Simulation summary

orthorhombic ZnV2O6 (space group #38); rSCAN; calculated electronic band gap 2.10 eV [observed: ZnV2O6 (C2/m): band gap = 2.09 eV (powder, diffuse reflectance)]
ScGa2Al2N5 (space group R3m); TASK; calculated electronic band gap 3.79 eV
Ga4AlAs5 (space group I-4m2); hybrid DFT (HSE06); calculated electronic band gap 1.60 eV [observed: Al0.2Ga0.8As (alloy, F-43m): band gap = 1.76 eV (film, low temperature, -400 mV bias, photocurrent onset)]
orthorhombic K2Co3Se4 (space group #69); DFT (r2SCAN); calculated electronic band gap 1.08 eV
rhombohedral La2(SO4)3 (space group #167); hybrid DFT (HSE06); calculated electronic band gap 7.45 eV
tetragonal VCr2Mn3 (space group #123); DFT (PBEsol); calculated electronic band gap 0.00 eV
monoclinic RbSbS3 (space group #4); r2SCAN+rVV10; calculated electronic band gap 1.92 eV
orthorhombic LiCd2AlTe4 (space group #31); r2SCAN+rVV10; calculated electronic band gap 2.11 eV
rhombohedral ZnCN2 (space group #166); hybrid DFT (HSE06); calculated electronic band gap 3.43 eV [observed: ZnCN2 (I-42d): band gap = 4.32 eV (indirect gap)]
triclinic TaTiMo10 (space group #2); DFT (PBEsol); calculated electronic band gap 0.00 eV
trigonal Ti2Sn3S7Se3 (space group #156), uniaxial strain ε = -0.75% along [11-20]; revPBE0 (remark: doubtful: the cells may differ in a second way, such as a distortion that only some of them made, so their differences needn't come from the stated change); calculated electronic band gap 1.49 eV
trigonal Cs3Bi2I6Cl3 (space group #164); LAK; calculated electronic band gap 2.45 eV [observed: optical gap = 2.07 eV]
Ba2SrWN4 (space group Pmn21); hybrid DFT (HSE06); calculated electronic band gap 2.41 eV
orthorhombic IrNiAg2Al6 (space group #38); HISS; calculated electronic band gap 0.00 eV
Sr2Pt3ZnAs4 (space group P-4m2); hybrid DFT (HSE06); calculated electronic band gap 0.00 eV
tetragonal CaY2In3 (space group #123); DFT (r2SCAN); calculated electronic band gap 0.00 eV
trigonal Ta5Mo (space group #164); DFT (r2SCAN); calculated electronic band gap 0.00 eV
triclinic LiAgIn2Se3S (space group #1); HSE12s; calculated electronic band gap 2.02 eV
rhombohedral Mg4RhPd2Au (space group #166), uniaxial [0001] strain of +2%, laterally clamped; r2SCAN+SOC; calculated electronic band gap 0.00 eV
cubic Be7C2N2 (space group #227); DFT (r2SCAN); calculated electronic band gap 1.84 eV
monoclinic wolframite-type CuWO4 (space group P2/c); HISS (remark: not the ground state; doubtful); calculated electronic band gap 4.10 eV [observed: CuWO4 (P-1): band gap = 2.25 eV]
rhombohedral NaTlO2 (space group #166); DFT (r2SCAN); calculated electronic band gap 1.05 eV
rhombohedral Bi2Te3, uniaxial strain ε = +2.4% along [0001]; HSE06+D3; calculated electronic band gap 0.99 eV [observed: unstrained Bi2Te3 (rhombohedral tetradymite, R-3m): band gap = 0.13 eV (earlier experiments)]
monoclinic MnTaSe3 (space group #11), at 2 GPa; rVV10; calculated electronic band gap 0.00 eV
monoclinic C10H12F6O6 (space group #4); r2SCAN+rVV10; calculated electronic band gap 5.58 eV
tetragonal MnZr(AsO4)2 (space group #119); r2SCAN+U; calculated electronic band gap 3.21 eV
Ta3Nb3As3Sb2P (space group C2), -2.25% biaxial strain in the (001) plane, other dimensions held; DFT (r2SCAN); calculated electronic band gap 0.00 eV
rhombohedral B2Ga2Al3P7 (space group #160); hybrid DFT (HSE06); calculated electronic band gap 1.82 eV
CuInUTe3 (space group Cmcm); hybrid DFT (HSE06); calculated electronic band gap 0.60 eV
Ce4PuN5 (space group I4/mmm); hybrid DFT (HSE06); calculated electronic band gap 0.00 eV
Hf3SnO8 (space group Cmmm); GW (G0W0 from r2SCAN); calculated electronic band gap 3.66 eV
monoclinic Cd3Be3SSe5 (space group #8); B3LYP; calculated electronic band gap 2.84 eV